When Zn3SSeTe (space group Imm2) is calculated with MACE-MPA-0 (machine-learned potential), the volume is 24.4 Å³ per atom.
When BaGaBi2 intermetallic (space group Cccm) is calculated with r²SCAN+rVV10, the volume is 32.5 Å³ per atom.
When Sc7BCl12 (space group R3) is calculated with r²SCAN, the volume is 22.1 Å³ per atom. When Sc7BCl12 (R-3) is measured, the volume is 21.75 Å³/atom (diffraction).
When Nb2Ru3Ga intermetallic (space group Cmmm) is calculated with r²SCAN, the volume is 15.0 Å³ per atom.
When the yttrium chromium carbide Y2Cr2C3 (space group C2/m) is calculated with r²SCAN, the volume is 13.5 Å³ per atom.
We ran rev-vdW-DF2 on the hafnium telluride HfTe2 (space group P63mc) and found that its volume is 30.4 Å³ per atom.
When Nb3Mo3NiAl intermetallic (space group Pmm2) is calculated with r²SCAN, the volume is 15.7 Å³ per atom.
We ran r²SCAN on Rh2SnBi intermetallic (space group P-6m2) and found that its volume is 20.0 Å³ per atom.
When Cs2Au intermetallic (space group R-3m) is calculated with r²SCAN+rVV10, the volume is 64.5 Å³ per atom.
When GaAlP2 (space group R-3m) (+2% biaxial strain in the (0001) plane) is calculated with r²SCAN, the volume is 21.4 Å³ per atom.
We ran PET-OMat-S (machine-learned potential) on the magnesium nickel phosphide MgNi5P2 (space group Immm) and found that its volume is 12.4 Å³ per atom.
When the tantalum molybdenum nitride TaMoN2 (space group Cmc21) is calculated with LDA, the volume is 10.1 Å³ per atom.
We ran GGA-PBEsol on NaCl-type BaS and found that its volume is 32.0 Å³ per atom. Experiment gives it a volume of 32.58 Å³/atom (diffraction).
When the beryllium zinc oxide BeZn3O4 (space group I-42m) is calculated with HSE, the volume is 10.4 Å³ per atom.
We ran r²SCAN+rVV10 on the thallium indium bromide TlIn3Br4 (space group Cmmm) and found that its volume is 35.4 Å³ per atom.
We ran r²SCAN on Ni6GeB2 (space group Immm) and found that its volume is 9.7 Å³ per atom.
We ran r²SCAN+U on Sr3FeO4F (space group I4/mcm) and found that its volume is 14.6 Å³ per atom.
We ran HSE on ordered Ba0.5Sr0.5Y2O4 (space group Pmc21) and found that its volume is 15.1 Å³ per atom.
We ran r²SCAN on the cesium copper fluoride CsCu2F7 (space group C2/c) and found that its volume is 15.4 Å³ per atom.
We ran r²SCAN on HfTi2 intermetallic (space group P6/mmm) and found that its volume is 19.1 Å³ per atom.
We ran r²SCAN+rVV10 on the lanthanum telluride La2Te (space group Pnma) and found that its volume is 34.1 Å³ per atom.
When the rubidium oxide RbO2 (space group Immm) is calculated with r²SCAN, the volume is 19.6 Å³ per atom. Measurements on RbO2 (I4/mmm) find a volume of 21.23 Å³/atom (diffraction).
When W4CoAl3 intermetallic (space group Cm) is calculated with r²SCAN, the volume is 14.8 Å³ per atom.
We ran r²SCAN on Th2O(PO4)2 (space group Cmce) and found that its volume is 16.6 Å³ per atom.